Simulation summary

We ran HSE06 + SOC on the InP/InAsP (P content 81.25%) heterojunction, (110) orientation, at the in-plane lattice constant of GaAs₀.₃₇₅Sb₀.₆₂₅ and found that its CBO (InAs₀.₁₈₇₅P₀.₈₁₂₅ − InP) is -0.052 eV, its VBO (InP − InAs₀.₁₈₇₅P₀.₈₁₂₅) is -0.083 eV, its theoretical band gap of InP is 1.263 eV and its theoretical band gap of InAs₀.₁₈₇₅P₀.₈₁₂₅ is 1.129 eV.
When V₂Pd₃S₈ (space group P-3m1, no. 164) (at 300 K) is calculated with r2SCAN+rVV10, the κ_L along a in a single 100 nm grain is 1.9 W m⁻¹ K⁻¹, the b-axis lattice thermal conductivity of a single 100 nm grain is 1.9 W m⁻¹ K⁻¹ and the c-axis lattice thermal conductivity of a single 100 nm grain is 1.2 W m⁻¹ K⁻¹.
We ran r2SCAN+rVV10 on a Pd₃B (010)/Te₂O₅ (001) junction (remark: this method failed a lab check: work of separation) and found that its interfacial work of separation is 1.02 J/m^2.
We ran DFT (r2SCAN) on Ti₂ZrSr₃O₉ (space group P-3m1, no. 164) and found that its elastic shear modulus is 110 GPa, its Young's modulus E is 273 GPa, its ν is 0.25, its ρ is 5.19 g/cm^3, its bulk modulus of elasticity is 179 GPa and its universal anisotropy factor A_U is 0.05.
We ran DFT (r2SCAN) on Sc_Ti substitutional defect at the Si(110)/C49-TiSi₂(021) interface (1.19×10¹⁴ per cm²) (remark: an idealized interface; this method failed its lab check) and found that its electron injection barrier at the contact is 0.41 eV and its barrier height for hole injection from the contact is 0.37 eV.
We ran DFT (r2SCAN) on HfSrSi₂O₇ (space group C2, no. 5) and found that its longitudinal piezoelectric e constant maximised over direction is 0.71 C/m2, its longitudinal d_max is 3.6 pC/N, its largest shear component of the piezoelectric strain tensor is 9.7 pC/N, its magnitude of d_h is 1.4 pC/N, its effective g_33 along the optimum direction is 36.6 mV m/N and its square of the maximum thickness-mode electromechanical coupling factor is 2.2 %.
As measured, unstrained C (Fd-3m) has a static permittivity of 5.7 (roughly). We ran DFT (r2SCAN) on carbon (space group Fd-3m, no. 227) (-1.5% biaxial strain in the (110) plane) and found that its ε_s is 6.
We ran DFT-PBEsol on MgSnO3 (space group R3c) and found that its average volume per atom is 11 Å³/atom.
We ran DFT (r2SCAN) on BeFe₁₅Mn₄₀ (space group P1, no. 1) and found that its largest local moment is 3.44 μB, its μ_0M is 0.00 T and its absolute spin polarisation at the Fermi level is 0.00 %.
When PdLiPSe₄ (space group I4/mcm, no. 140) is calculated with hybrid DFT (HSE06), the theoretical band gap is 1.5 eV.
We ran r2SCAN+rVV10 on SnPtS₄ (space group P2/m, no. 10) and found that its average volume per atom is 21 Å³/atom.
When Ce(IO3)4 (space group P42/n) is calculated with r2SCAN+rVV10, the E_hull is 0.0 meV/atom, the cohesion energy is 3.55 eV/atom, the ρ is 5.48 g/cm^3 and the E_form (SOC) is -0.926 eV/atom.
When Zn₃NiSc (space group Pm-3m, no. 221) is calculated with DFT (r2SCAN), the ε_2 at 0.5 eV excluding the intraband (Drude) term is 124, the ε_2 at 0.75 eV excluding the intraband (Drude) term is 51, the ε_2 at 1 eV excluding the intraband (Drude) term is 42, the ε_2 at 1.25 eV excluding the intraband (Drude) term is 38, the ε_2 at 1.5 eV excluding the intraband (Drude) term is 24 and the ε_2 at 2 eV excluding the intraband (Drude) term is 13.
When Sn₂PbMgSe₄ (space group P2/m, no. 10) (+1.8% shear strain between [100] and [010]) is calculated with DFT (r2SCAN), the average nearest-neighbor distance is 2.905 angstrom, the shortest bond length from Mg to its first coordination sphere is 2.844 angstrom and the longest Mg bond length in the first coordination shell is 2.892 angstrom.
We ran r2SCAN+U shifted to the HSE06 gap on ordered Mg₀.₅Zn₀.₅MnO₃ (space group R3, no. 146) and found that its static refractive index n(0) is 2.32, its ε_inf is 5.40, its index of refraction at 589 nm is 2.44, its Δn(λ → ∞) is 0.095, its optical anisotropy Δn (589 nm) is 0.111 and its V-number is 15.
When the 2D heterostructure WSTe/Mo₀.₇₅W₀.₂₅Se₂ is calculated with r2SCAN+rVV10 with HSE06 band edges, the CBO (WSTe − Mo₀.₇₅W₀.₂₅Se₂) is 0.700 eV.
When AuCoCa₂N (space group P4/mmm, no. 123) is calculated with DFT (r2SCAN), the average atomic basin volume of calcium from Bader analysis is 13.0 Å3, the average atomic basin volume of cobalt from Bader analysis is 17.3 Å3, the average atomic basin volume of gold from Bader analysis is 32.6 Å3 and the average atomic basin volume of nitrogen from Bader analysis is 13.8 Å3.
We ran hybrid DFT (HSE06) on the point defect F_S in GaCu₂BS₄ (space group I-4, no. 82) (remark: further charges may be stable) and found that its trap level E_t − E_v (-1/+1) is 1.36 eV and its trap depth E_c − E_t (-1/+1) is 1.72 eV.
We ran DFT-PBEsol on VTaCu₆Te₈ (space group P-4m2, no. 115) and found that its elastic stiffness c13 is 20.84 GPa, its elastic stiffness c33 is 66.00 GPa, its elastic stiffness c44 is 22.21 GPa, its Poisson's ratio (Hill) is 0.242, its longitudinal sound velocity v_l (polycrystalline) is 3.101 km/s and its v_t (polycrystal) is 1.808 km/s.
We ran DFT (r2SCAN) on the strontium bromide (110) surface (space group P4₂/mnm, no. 136) and found that its surface ionisation energy is 7.1 eV.
We ran DFT (r2SCAN) on Pt₃Mg₂O₈ (space group C2/m, no. 12) and found that its B_0 is 138 GPa.
When HfZrNi4B4 (space group Cmmm) is calculated with hybrid DFT (HSE06) (remark: without LO-TO splitting), the highest phonon wavenumber at q = 0 (without LO–TO splitting) is 699 1/cm.
We ran r2SCAN+U on CrMn₃La₃SrO₁₂ (space group R3, no. 146) and found that its E_hull is 9 meV/atom and its ρ is 6.46 g/cm^3.
When URh2Ge2 (space group P4/nmm) is calculated with DFT (r2SCAN), the B_0 is 153 GPa.
We ran r2SCAN shifted to the HSE06 gap on ZnLiBO₃ (space group P-1, no. 2) and found that its photon energy hν at the 1 per micron onset of direct absorption is 6.11 eV, its theoretical blueshift of the absorption onset from the bandgap is 0.57 eV, its photon energy hν at the 10 per micron onset of direct absorption is 7.11 eV, its direct absorption coefficient at 589 nm is 0.00 per μm and its ideal solar cell efficiency η (thickness L = 0.5 μm, direct absorption) is 0.0 %.
When conduction-band electrons in tricadmium silicate (space group P4/nmm, no. 129) is calculated with r2SCAN + SOC, the thermoelectric power (TEP) at 300 K with doping of 1e+18 per cubic centimetre is -330 uV/K, the thermoelectric power (TEP) at 300 K with doping of 1e+19 per cubic centimetre is -150 uV/K and the thermoelectric power (TEP) at 300 K with doping of 1e+20 per cubic centimetre is -41 uV/K.
We ran DFT (r2SCAN) on the (001) surface of WMo5Al2 (space group P-4m2) (ending in Mo over Mo2Al and, on the other side, ending in Mo2Al over W) and found that its average surface energy is 2.98 J/m^2 and its mean surface stress (f_xx + f_yy)/2 (tension positive) is 2.5 N/m.
When zinc tin phosphide (space group P-4m2, no. 115) is calculated with DFT (r2SCAN), the centroid of the Zn-projected phonon DOS is 150 1/cm, the centroid of the Sn-projected phonon DOS is 138 1/cm and the centroid of the P-projected phonon DOS is 296 1/cm.
When C on O's site in BaSi2O5 (space group C2/c) (site 8f at 0.24 0.44 0.78, in the growth that favours it most) is calculated with r2SCAN with HSE06 band edges, the formation energy with the Fermi level at midgap is 4.17 eV.
We ran DFT (r2SCAN) on SnAgNaMgS₄ (space group I-4, no. 82) (remark: doubtful: the cell and its end members may not have kept one structure) and found that its mixing enthalpy with respect to I-4 MgAg₂SnS₄ and I-4 MgNa₂SnS₄ is 15.48 meV/atom.
We ran DFT (r2SCAN) on Ti₄P₃ on AlGaN₂ (10-10) and found that its interface energy E_int is 1.17 J/m^2.
We ran DFT (r2SCAN) on Zn₂Ca₂As₃ (space group C2/m, no. 12) and found that its magnetization M is 0.0 μB/atom.